DFT results

Formula	Space group	Method	Result	experiment
Cu3MgMn4O12	Im-3	r2SCAN+U	pressure derivative of the band gap 12.5 meV/GPa; calculated V(dE_g/dV) -2.81 eV; calculated volume deformation potential of the minimum direct band gap -4.63 eV; fractional change in magnetic moment per fractional change in volume 0.88; modulus of hydrostatic compression 225 GPa	-
calciotantite (CaTa4O11)	-	r2SCAN meta-GGA	pressure derivative of the band gap 19.7 meV/GPa; calculated V(dE_g/dV) -3.70 eV; calculated volume deformation potential of the minimum direct band gap -3.67 eV; modulus of hydrostatic compression 188 GPa	-
Ca2O(SO4)	C2/m	r2SCAN meta-GGA	pressure derivative of the band gap -5.3 meV/GPa; calculated V(dE_g/dV) 0.26 eV; calculated volume deformation potential of the minimum direct band gap 0.14 eV; modulus of hydrostatic compression 48.2 GPa	-
SrZrO3	Cmcm	r2SCAN meta-GGA	pressure derivative of the band gap 19.2 meV/GPa; calculated V(dE_g/dV) -3.06 eV; calculated volume deformation potential of the minimum direct band gap -3.14 eV; modulus of hydrostatic compression 160 GPa	SrZrO3 (Pnma): bulk modulus = 157 GPa (powder, quoted from McKnight et al. and Knight and Bull)